First-principles data

According to DFT-PBE, Pb2Au [I4/mcm] has a crystal density of 12.54 g cm⁻³, a decomposition energy (negative if stable) of -16 meV per atom, an atomization energy per atom of 3.07 eV/atom and an electronic DOS g(E_F) of 0.36 per eV per atom.
At the DFT (r2SCAN) level, AlCuGd [P-62m] shows a crystal density of 7.11 g cm⁻³, a decomposition energy (negative if stable) of -39 meV per atom, an atomization energy per atom of 4.28 eV/atom and an electronic DOS g(E_F) of 0.51 per eV per atom.
At the DFT (r2SCAN) level, AuRbF2 [I4/mcm] shows a crystal density of 6.60 g cm⁻³, a decomposition energy (negative if stable) of 116 meV per atom and an atomization energy per atom of 3.30 eV/atom.
At the DFT (r2SCAN) level, NiOsO4 [Cmmm] shows a crystal density of 8.51 g cm⁻³, a decomposition energy (negative if stable) of -36 meV per atom, an atomization energy per atom of 5.19 eV/atom and an electronic DOS g(E_F) of 0.29 per eV per atom.
According to DFT (r2SCAN), Ti4NbC4N [R-3m] has a crystal density of 5.62 g cm⁻³, an atomization energy per atom of 7.17 eV/atom and an electronic DOS g(E_F) of 0.273 per eV per atom.
According to DFT-PBEsol, B2 RuSc [Pm-3m] has a crystal density of 7.634 g cm⁻³, a mean NN distance of 2.743 Å, a lattice parameter a of 3.167 Å and a mean bond length between the Sc site and its 8 nearest neighbours of 2.743 Å. Experiment gives it a density of 7.4 g/cm³ (B2) and a = 3.203 Å (diffraction).
According to DFT (r2SCAN), RhAsTe [P213] has a crystal density of 8.50 g cm⁻³. Measurements on RhAsTe (pyrite type, Pa-3) find a density of 8.66 g/cm³ (298 K, X-ray density).
At the DFT (r2SCAN) level, Mo2TiN2 [P-3m1] (NSP calculation) shows a crystal density of 8.09 g cm⁻³, an atomization energy per atom of 6.06 eV/atom and an electronic DOS g(E_F) of 0.65 per eV per atom.
At the r2SCAN+rVV10 level, BiCs3F6 [Fm-3m] shows a crystal density of 4.78 g cm⁻³ and an atomization energy per atom of 3.84 eV/atom.
According to DFT (r2SCAN), Sr2AlNbO6 (strontium aluminum niobate) [Fm-3m] has a crystal density of 5.50 g cm⁻³, a decomposition energy (negative if stable) of -49 meV per atom and an atomization energy per atom of 6.36 eV/atom.
At the DFT (r2SCAN) level, half-Heusler IrTiSb shows a crystal density of 10.40 g cm⁻³, a decomposition energy (negative if stable) of -234 meV per atom and an atomization energy per atom of 5.72 eV/atom.
According to r2SCAN+D3, BiIBr2 [C2/m] has a crystal density of 5.36 g cm⁻³.
At the r2SCAN+rVV10 level, ZnCuYP2 [P3m1] shows a crystal density of 5.30 g cm⁻³, a decomposition energy (negative if stable) of -40 meV per atom and an atomization energy per atom of 4.37 eV/atom.
According to DFT (r2SCAN), Np2F9 [P422] has a crystal density of 8.14 g cm⁻³ and an atomization energy per atom of 5.18 eV/atom.
According to DFT-PBEsol, BaTcP [P4/nmm] has a crystal density of 5.52 g cm⁻³ and an electronic DOS g(E_F) of 0.89 per eV per atom.
According to r2SCAN+rVV10, AgCsSe [Pnma] has a crystal density of 4.33 g cm⁻³, a decomposition energy (negative if stable) of 34 meV per atom and an atomization energy per atom of 2.99 eV/atom.